Task: estimate the HSE result for CsBiCo2Br8 (R-3).
Answer: calculated min. direct gap 3.42 eV and calculated SOC-corrected band gap 2.83 eV

Q: What does r²SCAN give for Ba2EuSbO6 (Fm-3m)?
A: The E_above_hull is 0.0 meV atom⁻¹, the atomization energy per atom is 5.33 eV/atom, the ρ is 6.93 g/cc and the formation energy per atom including spin-orbit coupling is -2.747 eV/atom.
In the lab, Ba2EuSbO6 (Fm-3m) shows a density of 6.996 g/cm³.

Task: estimate the r2SCAN+U result for CaNiP2O7 (P2_1/c).
Answer: energy separation to the next valence band of the same spin 0.05 eV

Q: What does MACE-MPA-0 (machine-learned potential) give for Ta3NbRu3Co (Amm2)?
A: The cell volume per atom is 15.6 Å³/atom.

Q: What does r²SCAN give for Ni15Al4As (P4/mmm)?
A: The elastic constant C11 is 286 GPa, the elastic constant C12 is 164 GPa, the elastic constant C13 is 160 GPa, the elastic constant C33 is 289 GPa, the elastic constant C44 is 136 GPa and the elastic constant C66 is 144 GPa.

Q: What does r²SCAN give for the (101) surface of RuN2 (Pnnm)?
A: The surface energy per unit area is 1.19 J m-2.

Q: What does r2SCAN+U give for Cs2Li2NiF6 (C2/m)?
A: The 300 K effective density of valence-band states NV is 1.5e+21 per cm³, the energy separation to the next valence band of the same spin is 0.12 eV and the separation of the valence-band edges of the two spin channels is 0.13 eV.

Task: estimate the r2SCAN+rVV10 with HSE06 band edges result for the N_Te defect in MgCdTe2 (P3m1) (1b site at fractional coordinates 1/3, 2/3, 0.12, optimal growth conditions for forming this defect).
Answer: energy of defect formation with the Fermi level at the gap centre 1.87 eV

Task: estimate the r2SCAN+rVV10 result for Fm-3m Mg2Si(110) on F-43m ZnTe(110).
Answer: work per unit area to separate the interface into two free surfaces 1.31 J m-2, closest atomic contact across the interface 2.42 Å and interface dipole (ID) -0.44 eV

Q: What does r²SCAN give for SrPd4Zn8 (I4/mmm)?
A: The shortest Pd–Zn bond length is 2.59 Å, the minimum Zn–Zn interatomic distance is 2.63 Å and the shortest Sr–Zn bond length is 3.08 Å.

Task: estimate the r2SCAN+SOC result for p-type carriers in cadmium metagermanate ilmenite (R-3).
Answer: maximum PF/τ at 300 K 42 ×10¹⁰ W/(m K² s), maximum PF/τ at 600 K 52 ×10¹⁰ W/(m K² s) and maximum PF/τ at 900 K 56 ×10¹⁰ W/(m K² s)

Task: estimate the HSE result for Cs2ZrClBr5 (I4mm).
Answer: calculated minimum direct energy gap 3.951 eV

Task: estimate the AM05 result for a (001) slab of Ti8C2N (C2/m) (9.0 Å thin film).
Answer: vacuum work function 3.65 eV

Task: estimate the r²SCAN result for Sr3Ge4Si2 (C2/m).
Answer: density of states at the Fermi energy 0.33 per eV per atom

Task: estimate the r2SCANh result for rock-salt strontium monoxide (Fm-3m).
Answer: high-frequency dielectric constant 3.39, min ω_opt(Γ) 218 1/cm and highest phonon frequency at Γ with the non-analytical term correction 478 1/cm
As measured, SrO (Fm-3m) has an electronic permittivity of 3.31 (NaCl type).

Q: What does r²SCAN give for Ba3Ga4 (Immm) (remark: metallic, and in good metals electrons carry most of the heat)?
A: The bulk-to-shear modulus ratio is 1.97, the longitudinal wave speed cL is 3.06 km s⁻¹, the shear-wave speed cs is 1.68 km s⁻¹, the average sound velocity is 1.87 km s⁻¹, the Debye temperature is 174 K and the κph,min is 0.35 W/(m K).

Task: estimate the r²SCAN result for LiGaF4 (Cmmm).
Answer: energy separation between the two highest valence bands 0.22 eV

Q: What does r²SCAN give for ZrRhAu2 (I-4m2)?
A: The electric field gradient Vzz at Zr is -2.09 ×10²¹ V/m², the ηQ(Zr) is 0.00, the magnitude of CQ(Zr) is 8.91 MHz and the frequency of the uppermost Zr NQR line is 2.67 MHz.

Q: What does r2SCAN+U+rVV10 give for TlPuTiCl6 (C2/c)?
A: The mh at 10° to the (100) plane normal is 16 mₑ, the effective hole mass parallel to b is 29 mₑ and the hole eff. mass (10° from c) is 36 mₑ.

Q: What does HSE give for the Ge_As defect in marrite (AgPbAsS3)?
A: The ε(+/−) − Ev is 0.67 eV and the Ec − ε(+/−) is 1.41 eV.

Q: What does HSE give for C_i-P_C in 4H-carborundum (P6_3mc) (remark: shallow levels aren't counted)?
A: The minimum stable charge is -1 e.

Task: estimate the r2SCAN+SOC result for p-type carriers in AgGaSnTe4 (I-4) (remark: The undoped crystal's own electrons and holes change the coefficient by 10 μV/K or more up to 10¹⁹ per cm³ at 900 K, and the second set's often at heavier doping and lower temperature too. Those values hang on the gap, and on giving electrons and holes the same relaxation time. r2SCAN usually makes a gap too narrow. HSE06 gives these bands a gap of 0.96 eV).
Answer: Seebeck coefficient (1e+18 cm⁻³ doping, 300 K) 324 μV K⁻¹, Seebeck coefficient (1e+19 cm⁻³ doping, 300 K) 162 μV K⁻¹, Seebeck coefficient (1e+20 cm⁻³ doping, 300 K) 92 μV K⁻¹ and Seebeck coefficient (1e+21 cm⁻³ doping, 300 K) 44 μV K⁻¹

Task: estimate the r²SCAN result for BaLaZnRuO6 (P1).
Answer: elastic constant C45 -6.7 GPa, elastic constant C46 2.5 GPa and elastic constant C56 -10.9 GPa

Task: estimate the r2SCAN+U result for CdFe(SO4)2 (C2/m).
Answer: occupation n_2p per O atom 5.0 and centroid of the occupied O 2p PDOS (E_VBM = 0) -4.57 eV

Task: estimate the r2SCAN+SOC result for Ba2SrAl2As4 (C2/m) (remark: The undoped crystal's own electrons and holes change the coefficient by 10 μV/K or more up to 10¹⁸ per cm³ at 600 K and up to 10¹⁹ at 900 K, and the second set's often at heavier doping and lower temperature too. Those values, of which some even have their sign reversed, hang on the gap, and on giving electrons and holes the same relaxation time. r2SCAN usually makes a gap too narrow. HSE06 gives these bands a gap of 0.76 eV).
Answer: Seebeck coefficient along the maximum-conductivity direction at zero doping and T = 300 K -718 μV K⁻¹, Seebeck coefficient along the maximum-conductivity direction at zero doping and T = 600 K -390 μV K⁻¹, Seebeck coefficient along the maximum-conductivity direction at zero doping and T = 900 K -290 μV K⁻¹, undoped Seebeck coefficient along the second-best conducting direction at 300 K 300 μV K⁻¹, undoped Seebeck coefficient along the second-best conducting direction at 600 K 200 μV K⁻¹ and undoped Seebeck coefficient along the second-best conducting direction at 900 K 166 μV K⁻¹

Task: estimate the r²SCAN result for SrAu3Ge (I4mm).
Answer: electronic density of states N(EF) with SO coupling 0.39 per eV per atom

Task: estimate the optB88-vdW result for the neutral V_Sc defect (site 2 of 2) in Mg3Sc6O (R-3m) (calculated in a cell of 40 atoms).
Answer: density of states within about 0.4 eV of the Fermi energy 1.262 states/eV per atom

Task: estimate the r²SCAN result for BaRh2GaAs (I4mm).
Answer: Ba 5d PDOS at EF (states/eV/Ba atom) 0.16, Rh 4d PDOS at EF (states/eV/Rh atom) 0.27, Ga 4s PDOS at EF (states/eV/Ga atom) 0.058, Ga 4p PDOS at EF (states/eV/Ga atom) 0.13, As 4s PDOS at EF (states/eV/As atom) 0.014 and As 4p PDOS at EF (states/eV/As atom) 0.25

Task: estimate the r²SCAN result for SrRuO3 (monostrontium ruthenate) (P2_1/m).
Answer: m*_DOS (electrons) 14 mₑ, NC (300 K) 1.3e+21 per cm³, CB1–CB2 separation within the CBM spin channel 0.00 eV, effective mass of holes 2.3 mₑ, mdh* 5.3 mₑ and 300 K effective density of valence-band states NV 3e+20 per cm³

Q: What does BLYP give for TiCo2Al (P4/mmm) (keeping the TiRu2Al lattice)?
A: The density of states within about 0.2 eV of the Fermi energy is 0.513 states/eV per atom, the Fermi-surface average of vF is 3.356 10⁵ m/s, the DOS spin polarization near EF is 56.77 % and the largest on-site spin moment is 0.679 μB.
Experiment gives unstrained TiCo2Al (Fm-3m) an ordered moment of 0.35 μB (for Co).

Q: What does r2SCAN+rVV10 and r2SCAN give for In2SiS3 (P-1)?
A: The dimensionless Fröhlich coupling strength for electrons is 1.73, the conduction-band polaron binding energy is 33 meV, the polaron mass for electrons is 0.65 mₑ, the Fröhlich coupling constant α for holes is 1.77, the h⁺ polaron binding energy is 34 meV and the hole-polaron mass m_pol is 0.74 mₑ.

Q: What does r²SCAN give for Rb2KDyF6 (P21/c) (remark: 4f levels left out)?
A: The E_above_hull is 0.0 meV atom⁻¹ and the ρ is 4.09 g/cc.